DFT results

GaLiRb2F6 in R-3m by r²SCAN → strongest infrared line 243 cm-1, strongest infrared line's intensity 459 km/mol, total infrared intensity 2139 km/mol, highest polar longitudinal frequency 554 cm-1
Au4Pd4Mn in I4/mmm by r²SCAN → unscreened plasma energy of free electrons 6.37 eV, lowest plasmon 22.64 eV, plasmonic quality −ε1/ε2 at 633 nm 0.30, sunlight absorbed by an opaque piece 36 %, daylight through a 10 nm film 27 %, width of hyperbolic range 0.00 eV
C18H8O2S2 in P2_1/c by r2SCAN+rVV10 → calculated band gap 1.29 eV
NiLi2SiO4 in Pc by r2SCAN+U → energy above hull 45 meV/atom, density 3.36 g/cm³
ZnIrBa2 in R3m by r2SCAN+rVV10 → volume 36.0 Å³ per atom
BaHgO2 in R-3m by HSE06+D3 → volume 23.0 Å³ per atom [lab value: BaHgO2 (P6322): volume = 20.59 Å³/atom (diffraction)]
InAuTi4C2 in P-6m2 by SevenNet-0 (machine-learned potential) → bulk modulus 124 GPa
NiMo5P2 in C2 by r2SCAN+rVV10 → density 9.17 g/cm³, energy above competing phases 61 meV/atom, cohesive energy 5.60 eV/atom, states at Fermi level 0.63 per eV per atom
MgTi2O10P2 in P2_1/c, vanadium incorporated on the Mg sublattice by HSE06 (remark: further charges may be stable) → transition level above valence band (+3/+2) 0.42 eV, transition level below conduction band (+3/+2) 4.64 eV, transition level above valence band (+2/+1) 1.88 eV, transition level below conduction band (+2/+1) 3.19 eV, transition level above valence band (+1/0) 3.64 eV, transition level below conduction band (+1/0) 1.42 eV
AlSe in R-3m by HSE06 → calculated band gap 1.73 eV
ZnCoSc4 in F-43m by r²SCAN → shear modulus 27.2 GPa, Young's modulus 72.8 GPa, Poisson ratio 0.34, density 4.34 g/cm³, hydrostatic bulk modulus 74.7 GPa, universal anisotropy index 0.08
W5VNb4 in P4/mmm by r²SCAN → resistivity times mean free path along worst axis 8.99 ×10⁻¹⁶ Ω m²